DFT results

[RPBE] rhombohedral Sb in R-3m: isotropic shear modulus = 17.9 GPa, polycrystalline elastic modulus E = 43.5 GPa, Poisson's ratio of a randomly oriented polycrystal = 0.216, c11 = 78.0 GPa, c12 = 21.5 GPa, c13 = 15.2 GPa; vs lab value: shear modulus = 19 GPa, Young's modulus = 77.9 GPa (298 K), Poisson's ratio = 0.33 (293 K), C11 = 99.4 GPa (295 K, quoted from Pace et al.), C12 = 34.5 GPa (single crystal, 295 K), C13 = 27 GPa (trigonal, single crystal, 298 K)
[r²SCAN] terbium tetraboride (TbB4) in P4/mbm: isotropic shear modulus = 154 GPa, polycrystalline elastic modulus E = 362 GPa, Poisson's ratio of a randomly oriented polycrystal = 0.177, c11 = 466 GPa, c12 = 75.7 GPa, c13 = 34.6 GPa
[vdW-DF-cx] CsCl-type TiCo: isotropic shear modulus = 61.0 GPa, polycrystalline elastic modulus E = 164 GPa, Poisson's ratio of a randomly oriented polycrystal = 0.345, c11 = 250 GPa, c12 = 140 GPa, c13 = 140 GPa; vs lab value: shear modulus = 54 GPa, Young's modulus = 143 GPa, C11 = 203 GPa (rectangular parallelepiped resonance), C12 = 129 GPa (rectangular parallelepiped resonance)
[r²SCAN] CuH in P63mc: isotropic shear modulus = 36.6 GPa, polycrystalline elastic modulus E = 99.7 GPa, Poisson's ratio of a randomly oriented polycrystal = 0.360, c11 = 167 GPa, c12 = 94.8 GPa, c13 = 94.4 GPa
[vdW-DF3-opt2] zinc-blende cadmium sulphide: isotropic shear modulus = 16.0 GPa, polycrystalline elastic modulus E = 44.1 GPa, Poisson's ratio of a randomly oriented polycrystal = 0.374, c11 = 70.1 GPa, c12 = 52.7 GPa, c13 = 52.7 GPa; vs lab value: CdS (P63mc): shear modulus = 15 GPa, Young's modulus = 45 GPa, Poisson's ratio = 0.38
[r2SCAN+rVV10] hexagonal close-packed technetium: isotropic shear modulus = 136 GPa, polycrystalline elastic modulus E = 358 GPa, Poisson's ratio of a randomly oriented polycrystal = 0.317, c11 = 520 GPa, c12 = 262 GPa, c13 = 197 GPa; vs lab value: shear modulus = 123 GPa (hcp, polycrystal, 298 K), Young's modulus = 318 GPa (hcp, polycrystal, 298 K), Poisson's ratio = 0.309 (hcp, polycrystal, 298 K)
[rVV10] hexagonal vanadium diboride: isotropic shear modulus = 239 GPa, polycrystalline elastic modulus E = 559 GPa, Poisson's ratio of a randomly oriented polycrystal = 0.171, c11 = 675 GPa, c12 = 119 GPa, c13 = 128 GPa; vs lab value: Young's modulus = 510 GPa
[HSE06] calcium hexaboride (CaB6) in Pm-3m: isotropic shear modulus = 91.7 GPa, polycrystalline elastic modulus E = 230 GPa, Poisson's ratio of a randomly oriented polycrystal = 0.254, c11 = 458 GPa, c12 = 4.9 GPa, c13 = 4.9 GPa; vs lab value: Young's modulus = 452 GPa (CaB6 type)